Computed values

Fm-3m Al(111) on I41md TaAs(001), fit 2 was studied in r²SCAN+rVV10, where its smallest cross-interface atomic separation equals 2.67 Å.

Within r²SCAN, GdSi2/Si(110), with segregated H is found to have a specific interfacial energy of 0.61 J m-2.

Within r²SCAN, the (010) surface of Ba2YAg5S6 (C2/m) (ending in Ba2YAg5S6 over Ba2YAg5S6, from the bulk band edges) is found to have a surface ionization potential (IP) of 4.6 eV.

Within r²SCAN, In2Cu4Ti3 (P-3m1) is found to have a saturation magnetization of 0.15 T and a spin polarization at EF of -11 %.

Within r²SCAN with spin–orbit coupling, conduction electrons in Cd2YbSb2 (P-3m1) (remark: The undoped crystal's own electrons and holes change the coefficient by 10 μV/K or more up to 10²⁰ per cm³ at 300 K, up to 10²⁰ at 600 K and up to 10²¹ at 900 K, and the second set's often at heavier doping and lower temperature too. Those values hang on the overlap, and on giving electrons and holes the same relaxation time. r2SCAN can close a real gap) is found to have a highest power factor normalised by the relaxation time at room temperature of 11 ×10¹⁰ W/(m K² s), a highest power factor normalised by the relaxation time at 600 K of 38 ×10¹⁰ W/(m K² s) and a highest power factor normalised by the relaxation time at 900 K of 65 ×10¹⁰ W/(m K² s).

Ba2Mn(HPO4)2(H2PO4)2 (P21/c) was studied in r²SCAN+U, where its electron effective mass me* at 11° to [10−1] equals 0.46 m0, its effective electron mass in the b direction equals 0.48 m0 and its electron effective mass me* at 31° to [101] equals 0.51 m0.

Within r²SCAN, Ta2O5 (C2) is found to have a Vzz(Ta) of -44.5 ×10²¹ V/m², an EFG asymmetry parameter η at the Ta site of 0.92, a Ta quadrupolar coupling constant CQ (absolute value) of 3408 MHz and a highest-frequency Ta NQR line of 664 MHz.

Bi4Ag3SrBa2 (P-4m2) was studied in r²SCAN+rVV10, where its bare Drude plasma energy equals 3.65 eV, its lowest bare plasma energy over all polarisations equals 0.69 eV, its lowest plasmon frequency equals 10.57 eV, its solar absorptance αs (opaque) equals 54 %, its daylight transmission at 10 nm thickness equals 31 % and its energy width ΔE of the hyperbolic window equals 0.74 eV.

Ba5Ru2O11 (C2/c) was studied in r²SCAN, where its average atomic basin volume of barium from Bader analysis equals 22.5 Å3, its average atomic basin volume of ruthenium from Bader analysis equals 9.8 Å3 and its average atomic basin volume of oxygen from Bader analysis equals 13.4 Å3.

CaAs2O6 (P-31m) was studied in HSE06, where its calculated bandgap equals 5.6 eV.

Within HSE06 with spin–orbit coupling, conduction electrons in Ga4Sr3O9 (P-1) is found to have a highest power factor normalised by the relaxation time at room temperature of 2.6 ×10¹⁰ W/(m K² s), a highest power factor normalised by the relaxation time at 600 K of 7.2 ×10¹⁰ W/(m K² s) and a highest power factor normalised by the relaxation time at 900 K of 13 ×10¹⁰ W/(m K² s).

Ca4In5Sn2 (P2/m) was studied in r²SCAN, where its bare Drude plasma energy equals 4.52 eV, its lowest bare plasma energy over all polarisations equals 3.48 eV, its lowest plasmon frequency equals 11.84 eV, its negative of the ratio of the real to the imaginary part of the permittivity at 633 nm equals 0.68, its solar absorptance αs (opaque) equals 30 % and its daylight transmission at 10 nm thickness equals 28 %.

Ga6HfSc (P4/mmm) was studied in PET-OMat-S (machine-learned potential) (remark: without LO-TO splitting), where its highest Γ-point phonon frequency equals 231 cm-1.

Within r²SCAN+rVV10 with HSE06 band edges, N on Se's site in SbAs3Se6 (P21/m) (site 2e at 0.6 0.25 0.44, in the growth that favours it most) is found to have a formation energy (EF = Eg/2) of 2.24 eV.

Within r²SCAN, Ga6Fe6Mg (Immm) is found to have a largest sphere-integrated spin magnetic moment of 2.44 Bohr magnetons and an energy of the lowest competing magnetic order relative to the lowest altermagnetic order of -106 meV per magnetic atom.

Measurements on Al5C3N (P63mc) find a volume of 11.22 Å³/atom (diffraction). Within PET-MAD-S 1.6 (machine-learned potential), Al5C3N (P6_3mc) is found to have a mean atomic volume of 11 A^3/atom.

Within r²SCAN, Hf3Zr2Ga3 (P63/mcm) is found to have a plasma frequency of 2.30 eV, a root-mean-square Fermi velocity of 2.60 ×10⁵ m/s, a ρλ of 26.3 ×10⁻¹⁶ Ω m², a lowest free-carrier plasma energy of 1.98 eV, a highest plasma frequency ωp in any direction of 2.83 eV and a ρλ product along the best axis of 18.0 ×10⁻¹⁶ Ω m².

Within r²SCAN, Cr5Pt3 (Cmmm) is found to have a density of states at the Fermi level of 0.51 per eV per atom.

PtCr2VN (P4/mmm) was studied in r²SCAN, where its mean net atomic charge of V from Bader analysis equals 1.36 e, its mean net atomic charge of Cr from Bader analysis equals 1.07 e, its mean net atomic charge of Pt from Bader analysis equals -1.76 e and its mean net atomic charge of N from Bader analysis equals -1.73 e.

Within HSE06, BiCrTe2 (R-3m) is found to have a calculated bandgap of 0.0 eV.

Within r²SCAN+rVV10, C12H10BrN3O2S (P-1) is found to have an electron effective mass of 4.00 m0.

P-type carriers in CuBSeS (I2_12_12_1) was studied in HSE06 with spin–orbit coupling, where its highest power factor normalised by the relaxation time at room temperature equals 20 ×10¹⁰ W/(m K² s), its highest power factor normalised by the relaxation time at 600 K equals 50 ×10¹⁰ W/(m K² s) and its highest power factor normalised by the relaxation time at 900 K equals 68 ×10¹⁰ W/(m K² s).

Sn3HgPb2Se6 (C2/m) was studied in r²SCAN (remark: doubtful: two programs disagree under PBEsol), where its average nearest-neighbour interatomic distance equals 2.807 Å and its cell parameter a equals 18.55 Å.

A (11-20)-oriented surface of PdLaP (P6_3/mmc) (4.2 Å thick layer) was studied in SG4, where its conduction band minimum below the vacuum level equals 3.0 eV.